DFT results

## MgCd2ZnO4 in R3m
GGA-PBEsol results
remark: without LO-TO splitting
highest zone-center phonon: 589 cm-1

## C₇H₆Cl₃NO₃ in P2₁2₁2₁
r2SCAN+rVV10 results
energy above hull: 260 meV/atom
cohesive energy: 4.65 eV/atom
density: 1.89 g/cm³

## K₃Sm₂ErS₆ in C2/m
r2SCAN+rVV10 shifted to the HSE06 gap results
refractive index at 589 nm (perpendicular to the ab plane): 2.17
refractive index at 589 nm (along b): 2.31
refractive index at 589 nm (along a): 2.31

## ThOS (thorium oxysulfide) in P4/nmm
r²SCAN results
rms displacement along one axis at 298 K (Th): 0.062 Å
rms displacement along one axis at 298 K (O): 0.074 Å
rms displacement along one axis at 298 K (S): 0.077 Å

## Sr₂LaCu₉ in R3̄m
r²SCAN results
mean Bader basin volume (Sr): 17.9 Å³
mean Bader basin volume (La): 21.6 Å³
mean Bader basin volume (Cu): 16.6 Å³

## La₁₀Ge₃Sb₃ in P6̄2m
r²SCAN results
states at the Fermi level: 0.71 per eV per atom

## Sr3Pt5Al6 in Pmmn
r²SCAN results
plasma frequency: 3.66 eV
rms Fermi velocity: 4.72 ×10⁵ m/s
resistivity times mean free path: 19.0 ×10⁻¹⁶ Ω m²
lowest plasma frequency: 1.90 eV
highest plasma frequency: 4.88 eV
resistivity times mean free path along best axis: 11.3 ×10⁻¹⁶ Ω m²

## Pnma ScAlO3(001) on Fm-3m LiCl(100)
r2SCAN+rVV10 with HSE06 band edges results
valence offset (film less substrate): 0.820 eV
conduction offset (film less substrate): -0.538 eV

## ThTi₂O₆ (thorium titanate) in C2/c
r²SCAN results
volume: 12.2 Å³/atom
experiment: volume 12.07 Å³/atom (diffraction)

## Ba₃LaAg₄ in P4/mmm
r²SCAN results
plasma frequency: 3.70 eV
rms Fermi velocity: 4.15 ×10⁵ m/s
resistivity times mean free path: 15.9 ×10⁻¹⁶ Ω m²
lowest plasma frequency: 3.59 eV
highest plasma frequency: 3.75 eV
resistivity times mean free path along best axis: 14.8 ×10⁻¹⁶ Ω m²

## La₄SbO₄I in P2/m
r2SCAN+D4 results
magnetic moment: 0.00 μB/atom

## ZnInBr₃ in P1
r2SCAN+rVV10 shifted to the HSE06 gap results
refractive index at 589 nm (at 41° from c): 2.12
refractive index at 589 nm (at 50° from c): 2.17
refractive index at 589 nm (at 39° from a): 2.20

## MgSnSiO₅ in Pnnm
r2SCAN+rVV10 results
density: 4.08 g/cm³
cohesive energy: 5.60 eV/atom

## La₂N₂S in C2/c
HSE06 + SOC results
undoped Seebeck coefficient with scattering by density of states (600 K): -503 μV/K
undoped Seebeck coefficient with scattering by density of states (900 K): -123 μV/K

## C15H9BrN2O in P-1
r2SCAN+rVV10 results
electrons per atom (filled shells, N 2p): 3.5
band centre from the valence band top (filled shells, N 2p): -3.45 eV
electrons per atom (filled shells, Br 4p): 5.0
band centre from the valence band top (filled shells, Br 4p): -2.34 eV

## beta-gallia, Auᵢ defect
r2SCAN with HSE06 band edges results
remark: further charges may be stable
transition level above valence band (+3/+1): 1.11 eV
transition level below conduction band (+3/+1): 3.07 eV

## YIr₄Zn₈ in I4/mmm
r²SCAN results
reflectance (450 nm): 40 %
reflectance (550 nm): 39 %
reflectance (633 nm): 54 %
reflectance (650 nm): 56 %

## Ti(NO3)4 in P21/c, (001) surface
r2SCAN+rVV10 results
surface energy: 0.13 J/m2

## Bi₂Mo₃O₁₂ (dibismuth trimolybdenum dodecaoxide) in C2/c
r²SCAN results
static dielectric constant: 28.2
experiment: Bi2Mo3O12 (P21/c): static permittivity 19 (ceramic, at microwave frequency)

## C₅N₄ in I4̄
r²SCAN results
bulk modulus: 386 GPa
experiment: C5N4 (R3c): bulk modulus 4.4 GPa (equation of state under compression)

## C₃₀H₁₀Eu₄O₂₆ in P1̄
r2SCAN+rVV10 results
mean Bader charge (Eu): 2.22 e
mean Bader charge (H): 0.33 e
mean Bader charge (C): 0.69 e
mean Bader charge (O): -1.26 e

## BiVO2F6 in Amm2
r2SCAN+rVV10 results
magnetic moment: 0.00 μB/atom

## AgMg₂InSe₄ in I4̄2m, Hᵢ defect, at the defect's most favorable μ limit
r2SCAN+rVV10 with HSE06 band edges results
formation energy with Fermi level at valence band top (charge +1): 0.34 eV
formation energy with Fermi level at valence band top (charge 0): 2.31 eV
formation energy with Fermi level at valence band top (charge -1): 3.54 eV

## KAl3SnBiSb3 in P3m1, temperature: 300
Boltzmann equation in r2SCAN results
mean lattice thermal conductivity at 300 K by the Boltzmann equation in r2SCAN: 4.92 W/(m K)
lattice thermal conductivity in r2SCAN at 300 K in the worst direction: 1.08 W/(m K)
ratio of the lattice thermal conductivity in r2SCAN at 300 K in the best direction to that in the worst: 6.3
mean width of the phonons, as a share of their frequency, in r2SCAN at 300 K: 0.6 %
share of the lattice thermal conductivity that is tunnelling between modes at 300 K by the Boltzmann equation in r2SCAN: 0.87 %